First-principles data

1. MgCdZn2Si3As6S (#1): r2SCANh mean atomic volume 22.4 Å^3/atom
2. GexZn1−xTe (x = 0.622) (#160), substitutionally disordered alloy: r2SCAN+rVV10 (remark: The semilocal gap was 0.06 eV narrower at other k-points than at the end members' valleys, so the gap is too wide by about that) mean atomic volume 27.7 Å^3/atom
3. BeZnPb2As4 (I-42m): PBEsol+D3 mean atomic volume 24.0 Å^3/atom
4. Y(SeO3)2 (#14): r2SCAN mean atomic volume 14.6 Å^3/atom
5. CaLaGa intermetallic (#63): r2SCAN mean atomic volume 33.0 Å^3/atom
6. spinel Co2GeO4: r2SCAN mean atomic volume 10.3 Å^3/atom
7. vanadium rhenium sulfide (V2ReS6) (#8): vdW-DF-C09 mean atomic volume 16.2 Å^3/atom
8. potassium indium fluoride (KIn2F8) (#12): r2SCAN mean atomic volume 13.0 Å^3/atom
9. Sr2SbBr (#141): optB88-vdW mean atomic volume 36.6 Å^3/atom
10. KAcTe2 (R-3m): r2SCAN+rVV10 mean atomic volume 40.7 Å^3/atom
11. BaSrZrNbO6 (#99): r2SCAN mean atomic volume 14.0 Å^3/atom
12. Pd2AgZn intermetallic (#225), at 16 GPa: optB88-vdW mean atomic volume 14.1 Å^3/atom
13. TiOCl (#59): PBE0 mean atomic volume 19.2 Å^3/atom [measured: volume 17.06 Å³/atom (diffraction)]
14. In3BN3P (#156), (11-20) in-plane biaxial strain of +2%: N12 mean atomic volume 14.9 Å^3/atom
15. Ta3NbAu intermetallic (#8): r2SCAN mean atomic volume 17.9 Å^3/atom
16. barium magnesium palladium arsenide (Ba2MgPd3As4) (#115): r2SCAN mean atomic volume 21.8 Å^3/atom